When ordered KTe0.5S1.5 (#9) is calculated with r²SCAN (remark: without LO-TO splitting), the ω_max(Γ) is 365 cm-1. When KTe0.5S1.5 (P21/c) is measured, the highest zone-centre phonon is 371 cm⁻¹ (far-infrared spectroscopy).
When amorphous Si66Al34 oxynitride with 45% N is calculated with r²SCAN+rVV10 (remark: a learned potential made the glass; this method failed its lab check; its conductivities tend to be low), the thermal conductivity (Allen-Feldman, 100 K) is 0.493 W m⁻¹ K⁻¹, the thermal conductivity (Allen-Feldman, 150 K) is 0.771 W m⁻¹ K⁻¹, the thermal conductivity (Allen-Feldman, 200 K) is 0.982 W m⁻¹ K⁻¹, the thermal conductivity (Allen-Feldman, 250 K) is 1.14 W m⁻¹ K⁻¹, the thermal conductivity (Allen-Feldman, 400 K) is 1.41 W m⁻¹ K⁻¹ and the thermal conductivity (Allen-Feldman, 500 K) is 1.51 W m⁻¹ K⁻¹.
We ran HSE06 on a bromine antisite on the selenium site in Ba2AsSe3Br (#62) (on the 8d position, fractional coordinates 0.21, 0.0, 0.42) and found that its ε(+/0) − E_v is 1.07 eV, its E_c − ε(+/0) is 1.52 eV, its ε(0/-) − E_v is 1.51 eV and its E_c − ε(0/-) is 1.08 eV.
We ran PET-OMAD-S (machine-learned potential) on Cd4SnSe2Te3 (#160) and found that its lowest Γ-point phonon frequency excluding acoustic modes (imaginary reported as negative) is 31.57 cm-1.
We ran r²SCAN+rVV10 on Rb2VS3 (#63) and found that its 300 K effective density of valence-band states N_V is 2.3e+21 cm^-3, its spacing between the uppermost valence band and the next one of like spin is 0.00 eV and its absolute VBM↑–VBM↓ separation is 0.50 eV.
We ran r²SCAN+rVV10 on In2BiSe (#99) (spin-unpolarized) and found that its heat of formation is -0.3 eV atom⁻¹.
When YTeSe (#71) is calculated with r²SCAN+rVV10, the NN Y–Se separation is 2.79 angstrom and the shortest Te–Te bond length is 2.85 angstrom.
When a boron vacancy in Tb3WO6(BO3) (#173) (growth conditions giving the lowest defect formation energy) is calculated with r²SCAN with HSE06 band edges (remark: further charges may be stable), the ΔH_f (E_F = E_VBM + E_g/2) is 3.17 eV.
When SrMn3O(PO4)3 (P21/m) is calculated with r²SCAN+U shifted to the HSE06 gap, the calculated energy difference ΔE (absorption onset minus band gap) is 0.30 eV, the optical absorption coefficient for vertical transitions at a wavelength of 589 nm is 0.00 per μm and the limiting efficiency of a 0.5-micrometre-thick solar cell based on the direct absorption spectrum is 7.5 %.
We ran PBEsol on Mn2B5 (#194) and found that its cell volume per atom is 7 Å3/atom.
We ran HSE06 on an indium vacancy neighboring a sulfur-for-phosphorus substitution in ZB indium phosphide (remark: S_P–v_In(+1) can rearrange into a lower defect; S_P–v_In can rearrange into a lower defect; v_In(0) can rearrange into a lower defect; the host may rearrange around v_In(0); v_In can rearrange into a lower defect) and found that its pairing energy (E_F at the VBM, isolated defects minus complex) is 0.41 eV.
When La4Ga2Sn5 (#10) is calculated with r²SCAN, the elastic stiffness C46 is 1.3 GPa.
When ternary skutterudite Ge3Ir2Se3 is calculated with r²SCAN, the m*_DOS (electrons) is 0.88 mₑ, the effective density of states for electrons at T = 300 K is 2.1e+19 cm^-3, the energy separation to the next conduction band is 0.00 eV, the valence-band hole effective mass is 0.18 mₑ, the density of states effective mass of holes is 0.16 mₑ and the 300 K effective density of valence-band states N_V is 1.6e+18 cm^-3.
When a RbTbS2(10-14)/Nb2O5(100) stack is calculated with r²SCAN+rVV10 with HSE06 band edges (remark: 4f levels left out), the valence band lineup (RbTbS2 measured from Nb2O5) is 2.69 eV and the conduction band lineup (RbTbS2 measured from Nb2O5) is 1.71 eV.
When CaIn2ZrO6 (#146) is calculated with r²SCAN (remark: signs depend on the cell's orientation), the piezoelectric constant d11 is -2.7 pC/N, the piezoelectric constant d14 is 4.3 pC/N, the piezoelectric constant d15 is -1.2 pC/N, the piezoelectric constant d22 is -0.3 pC/N, the piezoelectric constant d31 is 0.2 pC/N and the piezoelectric constant d33 is 1.0 pC/N.
We ran r²SCAN on CsOCN (Ima2) and found that its cesium 5p occupation number per atom is 6.0, its occupied Cs 5p band center relative to the valence band maximum is -6.28 eV, its carbon 2p occupation number per atom is 1.9, its occupied C 2p band center relative to the valence band maximum is -3.97 eV, its oxygen 2p occupation number per atom is 4.7 and its occupied O 2p band center relative to the valence band maximum is -3.57 eV.
When PtNi (#166) is calculated with HISS, the magnetic moment per atom is 0.7 Bohr magnetons per atom. Experimentally, PtNi (disordered, Fm-3m) has a saturation moment per atom of 0.25 μB (disordered, vibrating sample magnetometer).
We ran r²SCAN with HSE06's shift on amorphous Al82Zr18 oxide (remark: a learned potential made the glass) and found that its calculated band gap energy by the Tauc method is 5.512 eV and its n at 633 nm is 1.799.
When Na3Te2Br (#167) is calculated with HSE06, the calculated VBM–CBM gap is 1.9 eV.
We ran r²SCAN+rVV10 on TaCu3Po4 (#215) (elements: metals) and found that its E_form of the lowest-energy stoichiometric antisite pair is 2.76 eV.
We ran phonons alone in r²SCAN, at 300 K on Ca2Cu (#62) and found that its r2SCAN electron mean free path at 300 K, including any spin-orbit correction is 13.1 nm and its ρ_ph(300 K) is 16.70 μΩ-cm.
When Rb2NiAuO4 (#8) is calculated with r²SCAN+U shifted to the HSE06 gap, the calculated energy difference ΔE (absorption onset minus band gap) is 0.50 eV, the absorption threshold for vertical transitions at α = 10 μm⁻¹ is 3.43 eV, the optical absorption coefficient for vertical transitions at a wavelength of 589 nm is 0.00 per μm and the limiting efficiency of a 0.5-micrometre-thick solar cell based on the direct absorption spectrum is 4.1 %.
When Sm2TbYN4 (#10) is calculated with r²SCAN, the hole effective mass along the b axis is 0.47 mₑ, the m_h* (18° from a*) is 0.49 mₑ and the hole eff. mass (18° from c) is 0.51 mₑ.
When LiZrGe (#129) is calculated with G0W0 from r²SCAN, the G0W0 electron lifetime at 2 eV is 5.4 fs, the G0W0 electron inelastic scattering length at 2 eV is 3.1 nm, the G0W0 electron inelastic scattering length at 5 eV is 0.7 nm, the hot-hole lifetime at 2 eV (G0W0) is 5.0 fs and the hot-hole inelastic mean free path λ_h at 2 eV from one-shot GW is 1.83 nm.
We ran r²SCAN+rVV10 with HSE06 band edges on a magnesium-for-indium substitution in AgIn3P2Te2 (#115) (1d position, fractional coordinates 0, 0, 0.5, optimal growth conditions for forming this defect) and found that its E_form at the VBM (q = 0) is 0.82 eV and its E_form at the VBM (q = -1) is 0.87 eV.
When Ti2N2Se (#164) is calculated with r²SCAN+rVV10 (remark: doubtful: it includes the strain energy of another functional's geometry), the heat of formation is -1.6 eV atom⁻¹.
When LaPb3(100) on Nb2Se(001) is calculated with r²SCAN+rVV10, the interface separation energy is 1.27 J m⁻², the minimum distance across the interface d_min is 2.88 angstrom and the work function difference (LaPb3 minus Nb2Se) is -0.31 eV.
When AuSn5Sb4 (#139) is calculated with PBEsol, the bulk modulus B_0 is 62 GPa.
We ran r²SCAN+rVV10 on C19H13NO (#2) and found that its nitrogen 2p occupation number per atom is 3.3 and its occupied N 2p band center relative to the valence band maximum is -6.47 eV.
We ran r²SCAN with HSE06 band edges on Cl on O's site in AgMoO2(PO4) (P21/c) (site 4e at 0.04 0.16 0.76, in the growth that favours it most) and found that its E_form at the VBM (q = +1) is -1.12 eV, its E_form at the VBM (q = 0) is 0.80 eV and its E_form at the VBM (q = -1) is 4.21 eV.
We ran r²SCAN+rVV10 on Sc5BiSb4 (P63/mmc) and found that its heat of formation is -1.1 eV atom⁻¹.
When amorphous 79.5HfO2–20.5Nb2O5 (mol%) is calculated with r²SCAN+rVV10 (remark: a learned potential made the glass; this method failed its lab check; its conductivities tend to be low), the thermal conductivity (Allen-Feldman, 600 K) is 0.949 W m⁻¹ K⁻¹.